First-principles data

According to r²SCAN+rVV10, hexagonal KAs4O6I (P6/mmm) has a vibrational entropy (50 K) of 44 J/(mol K), a vibrational entropy (100 K) of 119 J/(mol K), a vibrational entropy (200 K) of 235 J/(mol K), a vibrational entropy (298 K) of 323 J/(mol K), a vibrational entropy (600 K) of 506 J/(mol K) and a vibrational entropy (1000 K) of 653 J/(mol K).
According to DFT-r2SCAN, hexagonal AgAuAl2O4 (P-6m2) has an isochoric heat capacity (50 K) of 24.0 J/(mol K), an isochoric heat capacity (100 K) of 55.2 J/(mol K), an isochoric heat capacity (200 K) of 111.2 J/(mol K), an isochoric heat capacity (298 K) of 146.4 J/(mol K), an isochoric heat capacity (600 K) of 183.2 J/(mol K) and an isochoric heat capacity (1000 K) of 193.6 J/(mol K).
According to r²SCAN, harmonic, at constant volume, tetragonal SrNiSi3 (I4mm) has a harmonic heat capacity at 298 K by r2SCAN of 112.5 J/(mol K).
At the DFT-r2SCAN level, monoclinic Ag6Au2Al (C2/m) shows an energy above hull of 55 meV/atom, a cohesive energy of 3.14 eV/atom, a states at Fermi level of 0.26 per eV per atom, an unenhanced Sommerfeld coefficient of 5.58 mJ/(mol K²), a density of 11.45 g/cm³ and a formation energy with spin-orbit coupling of -0.070 eV/atom.
According to DFT-r2SCAN, triclinic Mg5Zn3In3 (P1) has an energy above hull of 101 meV/atom, a cohesive energy of 1.88 eV/atom, a states at Fermi level of 0.34 per eV per atom, an unenhanced Sommerfeld coefficient of 8.7 mJ/(mol K²) and a density of 4.84 g/cm³.
According to PBEsol+DMFT, a thin (100)-oriented layer of V3Ga2 (roughly 10 Å in thickness, outermost Ga sites occupied by In) has an electronic heat capacity coefficient γ of 14.270 mJ/(mol K²).
According to PBEsol+DMFT, tetragonal CoPt4 (I4/m) has an electronic heat capacity coefficient γ of 64.75 mJ/(mol K²).
According to r²SCAN+rVV10, tetragonal Sr2La4As3N2 (I4/mmm) has an energy above hull of 70 meV/atom, a cohesive energy of 5.09 eV/atom, a states at Fermi level of 0.24 per eV per atom, an unenhanced Sommerfeld coefficient of 6.2 mJ/(mol K²) and a density of 5.55 g/cm³.
According to PBEsol+DMFT, tetragonal Rh2IrSb (I4/mmm) has an electronic heat capacity coefficient γ of 17.832 mJ/(mol K²).
At the PBEsol+DMFT level, δ′-NbN (-0.5% isotropic strain within the (11-20) plane) shows an electronic heat capacity coefficient γ of 1.042 mJ/(mol K²). Experimentally, unstrained NbN (phase not stated) has a Sommerfeld coefficient of 2.6 mJ/(mol K²) (low-temperature specific heat).
According to r²SCAN, harmonic, trigonal ScHf3N2 (P-3m1) has a ratio of the lowest phonon gap's upper edge to its lower (1 if there is no gap) by r2SCAN of 1.36, a zero-point energy by r2SCAN of 48.8 meV per atom and a vibrational entropy at 298 K by r2SCAN of 157.2 J/(mol K).
According to r²SCAN+U, Ba8CaY3Cu12O24 (C2/m) has an energy above hull of 7 meV/atom, a states at Fermi level of 0.27 per eV per atom, an unenhanced Sommerfeld coefficient of 30.2 mJ/(mol K²) and a density of 5.98 g/cm³.
At the DFT-r2SCAN level, tetragonal Ba2Ag7In (P-4m2) shows an energy above hull of 45 meV/atom, a cohesive energy of 2.86 eV/atom, a states at Fermi level of 0.35 per eV per atom, an unenhanced Sommerfeld coefficient of 8.2 mJ/(mol K²) and a density of 7.47 g/cm³.
At the DFT-r2SCAN level, double perovskite Ca2MgWO6 shows a vibrational entropy (50 K) of 9 J/(mol K), a vibrational entropy (100 K) of 40 J/(mol K), a vibrational entropy (200 K) of 118 J/(mol K), a vibrational entropy (298 K) of 187 J/(mol K), a vibrational entropy (600 K) of 337 J/(mol K) and a vibrational entropy (1000 K) of 458 J/(mol K).
According to DFT-r2SCAN, hexagonal Er3NiAl3Ge2 (P-62m) has an energy above hull of 0.0 meV/atom, a states at Fermi level of 0.42 per eV per atom, an unenhanced Sommerfeld coefficient of 8.82 mJ/(mol K²) and a density of 7.78 g/cm³.
According to DFT-r2SCAN, ferroelectric LiNbO3 (R3c) has a volume at 300 K of 10.77 Å³/atom, a density at 300 K of 4.56 g/cm³, a static bulk modulus of 116 GPa, a bulk modulus at 0 K of 110 GPa, a bulk modulus at 300 K of 107 GPa and a heat capacity at constant pressure at 300 K of 96.5 J/(mol K). Measurements on it find a volume of 10.55 Å³/atom (diffraction), a density of 4.64 g/cm³ (trigonal, X-ray density), a bulk modulus of 115.4 GPa (single crystal, 298 K, constant E, Reuss value from measured single-crystal elastic constants) and a heat capacity of 94.5 J/(mol K) (300 K).
According to a learned potential, harmonic, at constant volume, without any electrons' part, on a structure that the potential relaxed and DFT didn't, orthorhombic BaMgZnS3 (Pmn21) has a harmonic heat capacity at 298 K by a learned potential of 136.8 J/(mol K).
According to DFT-r2SCAN, orthorhombic Ag3GaAl2 (Pmmn) has an energy above hull of 25 meV/atom, a cohesive energy of 3.12 eV/atom, a states at Fermi level of 0.25 per eV per atom, an unenhanced Sommerfeld coefficient of 3.54 mJ/(mol K²) and a density of 7.50 g/cm³.
At the PET-OMAD-S (machine-learned potential) level, MgSe (R3m) shows a lowest optical phonon at the zone centre (negative if imaginary) of 36.73 cm⁻¹, a mean linear thermal expansion coefficient at 300 K of 3.280 10⁻⁶/K, a mean Grüneisen parameter at 300 K of 0.306, a heat capacity at constant pressure at 300 K of 46.24 J/(mol K) and an entropy at 298.15 K of 68.34 J/(mol K). In the lab, MgSe (rock salt, Fm-3m) shows a heat capacity of 47.98 J/(mol K) (298 K) and a standard entropy of 62.76 J/(mol K) (298 K).
According to DFT-r2SCAN, monoclinic Hf2Zr2N3 (C2/m) has an energy above hull of 31 meV/atom, a cohesive energy of 7.18 eV/atom, a states at Fermi level of 0.35 per eV per atom, an unenhanced Sommerfeld coefficient of 5.74 mJ/(mol K²), a density of 10.19 g/cm³ and a formation energy with spin-orbit coupling of -1.684 eV/atom.
According to DFT-r2SCAN, trigonal Ba2HgCdPb2 (P3m1) has an energy above hull of 5 meV/atom, a cohesive energy of 2.50 eV/atom, a states at Fermi level of 0.08 per eV per atom, an unenhanced Sommerfeld coefficient of 1.14 mJ/(mol K²), a density of 8.12 g/cm³ and a formation energy with spin-orbit coupling of -0.662 eV/atom.
At the DFT-r2SCAN level, Y5Si2Sb (I4/mcm) shows an energy above hull of 34 meV/atom, a cohesive energy of 4.93 eV/atom, a states at Fermi level of 0.71 per eV per atom, an unenhanced Sommerfeld coefficient of 13.28 mJ/(mol K²), a density of 5.01 g/cm³ and a formation energy with spin-orbit coupling of -0.865 eV/atom.
At the DFT-r2SCAN level, monoclinic Sr2ZnO3 (C2/c) shows an isochoric heat capacity (50 K) of 28.2 J/(mol K), an isochoric heat capacity (100 K) of 70.2 J/(mol K), an isochoric heat capacity (200 K) of 112.2 J/(mol K), an isochoric heat capacity (298 K) of 129.0 J/(mol K), an isochoric heat capacity (600 K) of 144.0 J/(mol K) and an isochoric heat capacity (1000 K) of 147.6 J/(mol K).
According to DFT-r2SCAN, triclinic AgRh(PO4)2 (P-1) has an isochoric heat capacity (50 K) of 31 J/(mol K), an isochoric heat capacity (100 K) of 80 J/(mol K), an isochoric heat capacity (200 K) of 155 J/(mol K), an isochoric heat capacity (298 K) of 200 J/(mol K), an isochoric heat capacity (600 K) of 263 J/(mol K) and an isochoric heat capacity (1000 K) of 284 J/(mol K).